Simulation summary

OFR2 run on cubic CrIr3 in Pm-3m, cubic, +1.5% uniaxial strain along [111] finished: magnetization M = 0.31 Bohr magnetons per atom
HSE06+SOC run on orthorhombic ordered W0.5Mo0.5Se2 in Cmm2, orthorhombic, conduction-band electrons finished: peak relaxation-time-normalized power factor at 300 K with S at least 100 μV K⁻¹ in absolute value = 16 ×10¹⁰ W/(m K² s)
DFT-PBEsol run on rhombohedral LiLuSi2O6 in R-3, rhombohedral finished: conduction-band effective mass = 0.58 mₑ
DFT-r2SCAN run on rhombohedral BaB2HfO6 in R-3, rhombohedral, scandium dopant on a hafnium site (ScHf), 1 in 4 finished: unit-cell edge length a = 5.176 angstrom, unit-cell edge length c = 16.77 angstrom, average bond length at the dopant site (6 nearest neighbors) = 2.093 angstrom, lattice volume change on a per-atom basis = 0.268 %
r2SCAN+rVV10 run on ZrO2–La2O3 glass (73.4 mol% ZrO2, 26.6 mol% La2O3) (remark: a learned potential made the glass) finished: material density = 5.786 g cm⁻³, modulus of elasticity in tension = 104.998 GPa, mean cationic coordination number ⟨CN⟩ = 6.587, avg. bond length = 2.291 angstrom, formation energy per atom = -3.716 eV atom⁻¹
HSE06+SOC run on interface of In0.6875Al0.3125As0.9375P0.0625 with In0.25Al0.5625Ga0.1875As, pseudomorphic on InP(001) finished: barrier height for electrons going from In0.6875Al0.3125As0.9375P0.0625 to In0.25Al0.5625Ga0.1875As = 0.345 eV, barrier height for holes going from In0.6875Al0.3125As0.9375P0.0625 to In0.25Al0.5625Ga0.1875As = 0.077 eV, calculated band gap E_g of In0.6875Al0.3125As0.9375P0.0625 = 1.065 eV, calculated band gap E_g of In0.25Al0.5625Ga0.1875As = 1.487 eV
DFT-HSE06 run on rhombohedral Na2Pt(BO3)2 in R-3, rhombohedral finished: calculated VBM–CBM gap = 3.91 eV
r2SCAN+U run on rhombohedral Zn2GaV3O8 in R-3, rhombohedral finished: m_e* (∥ ab) = 14 mₑ
DFT-r2SCAN run on triclinic RbTlCa6Nb16O32 in P1, triclinic finished: magnetization M = 0.00 Bohr magnetons per atom
DFT-r2SCAN run on monoclinic Au5Sb in C2/m, monoclinic finished: shortest Au–Au bond length = 2.89 angstrom, nearest-neighbour Au–Sb distance = 2.95 angstrom
DFT-r2SCAN run on cubic Er3Pd8Sb4 in Fm-3m, cubic finished: density of electronic states at ε_F = 0.56 per eV per atom
r2SCAN+U run on orthorhombic SrMnO3 (strontium manganite) in C222_1, orthorhombic finished: slope of ω(P) for the highest-energy phonon = 9.3 cm-1/GPa, Grüneisen parameter γ_i of the highest-wavenumber mode = 1.57, lowest mode gamma of vibrations at 50 cm-1 or higher = -2.2, bulk modulus (K) = 138 GPa; vs lab value: SrMnO3 (6-layer polytype, P63/mmc): bulk modulus = 143.7 GPa (powder, synchrotron XRD in diamond anvil cell)
DFT-r2SCAN run on orthorhombic Ta3Mn3Ir3Al2Tl in Imm2, orthorhombic finished: cell volume per atom = 14.6 A^3/atom
HSE06+SOC run on La6ZnGe2S14 in P3, electrons finished: Seebeck coefficient at 900 K and a carrier concentration of 1e+18 cm⁻³ = -646 uV/K, Seebeck coefficient at 900 K and a carrier concentration of 1e+19 cm⁻³ = -448 uV/K, Seebeck coefficient at 900 K and a carrier concentration of 1e+20 cm⁻³ = -251 uV/K
DFT-r2SCAN run on MnCo2Zn2 in R-3m finished: spontaneous magnetization = 1.17 T, spin polarization at the Fermi level = -23 %
DFT-r2SCAN run on monoclinic CeCrP2N6 in C2/c, monoclinic finished: unscreened plasma frequency = 0.74 eV, √⟨v_F²⟩ = 1.09 ×10⁵ m/s, ρ·λ = 105 ×10⁻¹⁶ Ω m², ω_p,min = 0.60 eV, largest principal value of ω_p = 0.95 eV, product of resistivity and electron mean free path along the most favourable axis = 69.2 ×10⁻¹⁶ Ω m²